Crystal; Space group; System; lab value; Theory; Remark; Result
table salt (NaCl); -; -; -; PBEsol; -; mean electron mass 0.39 electron masses
Zr3Nb2GaAl3 intermetallic; No. 63; -; -; r2SCAN; -; energy of formation -0.5 eV per atom
Mg3P (magnesium phosphide); No. 221; -; -; LDA; without LO-TO splitting; top optical phonon 305 cm⁻¹
rhombohedral antimony; No. 166; -2.25% biaxial strain in the (10-10) plane; unstrained Sb (R-3m): volume 30.20 Å³/atom (diffraction); r2SCAN; -; volume 31 Å³ per atom
NaInSn2 intermetallic; No. 19; -; -; r2SCAN; -; "density 5.19 g/cm³; energy above competing phases -60 meV/atom; cohesive energy 2.71 eV/atom"
normal spinel Mg2SnO4; Fd-3m; -; -; PBE; -; volume 12 Å³ per atom
rutile stannic oxide; No. 136; at 8 GPa; SnO2 (tetragonal, P42/mnm) at ambient pressure: band gap 3.54 eV (300 K); GW (G₀W₀@PBE); -; calculated smallest direct gap 2.789 eV
CsYMnSe3 (cesium yttrium manganese selenide); No. 63; -; -; r²SCAN+rVV10; -; net moment 0.0 μB per atom
GdWRu2 intermetallic; No. 225; -; -; r2SCAN; -; "largest atomic moment 7.02 μB; magnetisation 1.07 T; size of the spin polarisation at Fermi level 47 %; lead of parallel spins over the best other order 41 meV per magnetic atom"
zinc-blende ZnS; -; -1.5% biaxial strain in the (001) plane; unstrained ZnS (zincblende, F-43m): band gap 3.7 eV (300 K); PBEsol; -; calculated smallest direct gap 2.095 eV
Ti2NbC (titanium niobium carbide); No. 194; -; -; r2SCAN; -; "density 5.78 g/cm³; energy above competing phases 99 meV/atom; states at Fermi level 0.89 per eV per atom"
1T-tin(IV) sulfide; -; at 6 GPa; -; PBEsol+D3(BJ); -; volume 19 Å³ per atom